First-principles data

With DFT-r2SCAN, we obtain for trigonal Rh2 Ti3 Zn1 (P3̄m1) an electronic density of states at the Fermi level N(E_F) of 0.79 per eV per atom. With DFT-r2SCAN, we obtain for orthorhombic Ag5 La6 Ru1 (Cmmm) a C44 of 10.5 GPa, a C55 of 12.3 GPa and a C66 of 10.6 GPa. Calculations on triclinic C₉H₇P₃ (P1̄) (+1% biaxial strain in the (001) plane) with DD-RSH-CAM yield a calculated smallest direct gap of 2.783 eV. With r2SCAN+SOC, we obtain for conduction-band electrons in orthorhombic Ag3 P1 S4 (Pmn2₁) a maximum S²σ/τ at 900 K for abs(S) ≥ 100 μV/K of 9.8 ×10¹⁰ W/(m K² s). With DFT-HSE06, we obtain for trigonal C6 Nb3 Si2 W1 (P3m1) (+3% shear strain between [11-20] and [0001]) (remark: doubtful: the average over energy may be far from the value at the Fermi level itself, and can even change the other way) an average DOS within approximately ±0.4 eV of the Fermi level of 0.303 states/eV per atom. With DFT-r2SCAN, we obtain for rhombohedral Cu3 S3 Se1 V1 (R3m) (at 600 K) a force from third-order IFCs as % of that from second-order IFCs at classical thermal displacements of 27, a 100 × τ_4ph⁻¹/τ_total⁻¹ for heat-carrying modes of 21 and an off-diagonal contribution to lattice thermal conductivity in percent of 2. Experiment gives Re (P63/mmc) an electron–phonon coupling constant of 0.46 (by McMillan's formula, McMillan formula from Tc and Debye temperature) and a superconducting temperature of 1.7 K (roughly). Calculations on hcp Re with DFT-r2SCAN yield an electron–phonon mass-enhancement parameter λ of 0.83, a proportion of the total e-ph coupling strength λ carried by the three lowest-lying branches of 62 %, a superconducting critical temperature T_c of 6.2 K, an anisotropic superconducting transition temperature of 6.9 K, a superconducting transition temperature from the McMillan formula of 6.5 K and a Tc (Allen-Dynes) of 6.7 K. Calculations on monoclinic Cr2 I6 V1 (C2/m) with r2SCAN+U+rVV10 yield a principal EFG component V_zz at the Cr site of -7.00 ×10²¹ V/m², an asymmetry parameter of the electric field gradient at Cr of 0.02, a Cr quadrupolar coupling constant C_Q (absolute value) of 25.4 MHz, a frequency of the uppermost Cr NQR line of 12.7 MHz, a principal EFG component V_zz at the V site of 2.65 ×10²¹ V/m² and an asymmetry parameter of the electric field gradient at V of 0.13. Measurements on ThS (Fm-3m) find a = 5.683 Å (NaCl type, single crystal, X-ray diffraction). Calculations on rock salt ThS with B3LYP yield a lattice parameter a of 5.778 Å. With r2SCAN+rVV10, we obtain for the (110) facet of orthorhombic ordered Mg₀.₅Cd₀.₅Te (Pmc2₁) (terminated by MgCdTe₂ over MgCdTe₂) a tensile surface stress τ averaged over in-plane directions of 0.2 N/m. With r2SCAN+rVV10, we obtain for triclinic C₁₈H₁₂CuIN₆S₂ (P1̄) an electron density-of-states effective mass of 8.1 m_e, an effective density of states in the conduction band at room temperature of 5.8e+20 cm⁻³, an energy difference between the first and second conduction bands of 0.13 eV, a density of states effective mass of holes of 17 m_e, a valence band effective density of states N_v at room temperature of 1.7e+21 cm⁻³ and an E(VB) − E(VB−1) of 0.04 eV. Calculations on the (011) facet of orthorhombic B2 Mo1 Ni1 W1 (Imm2) (terminated by MoB over WB) with DFT-r2SCAN yield a vacuum work function of 3.95 eV. With DFT-r2SCAN, we obtain for Au3Si (Pmmn) a closest Au–Si contact distance of 2.51 Å. Calculations on skutterudite SrCo₄Sb₁₂ with DFT-r2SCAN yield a strontium 4d density of states at the Fermi energy per eV per strontium atom of 0.17, a cobalt 3d density of states at the Fermi energy per eV per cobalt atom of 0.49, an antimony 5s density of states at the Fermi energy per eV per antimony atom of 0.062 and an antimony 5p density of states at the Fermi energy per eV per antimony atom of 0.20. Calculations on N on O's site in double perovskite Ba2ScTaO6 (Fm-3m) (in the growth that favours it most) with r2SCAN with HSE06 band edges yield a defect formation energy with E_F halfway between the VBM and CBM of 1.47 eV. Calculations on trigonal Mn3 Ni2 Rh1 (P3̄m1) with DFT-r2SCAN yield a largest local moment of 3.80 Bohr magnetons, a magnetization of 2.09 T, a magnitude of the spin polarisation P at the Fermi energy of 98 % and a FM stabilisation energy against the most favourable competing order of 79 meV per magnetic atom. With r2SCAN+SOC, we obtain for conduction-band electrons in pyrochlore Y₂Ti₂O₇ (Fd3̄m) a thermopower at 900 K for a doping level of 1e+18 cm⁻³ of -825 uV/K, a thermopower at 900 K for a doping level of 1e+19 cm⁻³ of -627 uV/K, a thermopower at 900 K for a doping level of 1e+20 cm⁻³ of -430 uV/K and a thermopower at 900 K for a doping level of 1e+21 cm⁻³ of -245 uV/K. Calculations on hexagonal Ag1 Ba1 Bi1 (P6̄m2) with r2SCAN+rVV10 yield an imaginary part of the dielectric constant due to interband transitions at 0.5 eV of 1.4, an imaginary part of the dielectric constant due to interband transitions at 0.75 eV of 6.4, an imaginary part of the dielectric constant due to interband transitions at 1 eV of 6.4, an imaginary part of the dielectric constant due to interband transitions at 1.25 eV of 6.3, an imaginary part of the dielectric constant due to interband transitions at 1.5 eV of 6.8 and an imaginary part of the dielectric constant due to interband transitions at 2 eV of 28. With DFT-r2SCAN, we obtain for Si replacing Sn in non-crystalline O₀.₆₆₆₇Sn₀.₃₃₃₃ (mean over sites, Fermi level at the valence band's top, against Si and grey Sn) (remark: the same calculation in HSE06 failed its lab check; a learned potential made the glass; only 2 of 6 sites gave a value) a defect formation enthalpy in charge state -2 of 1.49 eV. Calculations on triclinic Cu2 S2 Se2 Si1 Zn1 (P1) with DFT-r2SCAN yield a magnetic moment of 0.00 μB/atom. Calculations on tetragonal ordered InAs₀.₅P₀.₅ (P4̄m2) with r2SCAN+rVV10 yield a bulk modulus B of 65 GPa. With r2SCAN+U, we obtain for cubic Ba1 Mg4 Mn6 O15 (Im3̄m) a barium phonon band centre of 47 1/cm, a magnesium phonon band centre of 342 1/cm, a manganese phonon band centre of 307 1/cm and an oxygen phonon band centre of 420 1/cm. Calculations on B33 HfNi (Cmcm) with DFT-r2SCAN yield an average on-site harmonic force constant for hafnium of 146 N/m and an average on-site harmonic force constant for nickel of 117 N/m. With r2SCAN+rVV10 shifted to the HSE06 gap, we obtain for La2Se2S (Ibam) a long-wavelength index of refraction of 2.57, a high-frequency dielectric constant of 6.63, a real part of the complex refractive index at 589 nm of 2.80, a long-wavelength refractive-index anisotropy of 0.053, a birefringence at 589 nm of 0.063 and a direct absorption onset at α = 1 μm⁻¹ of 2.38 eV.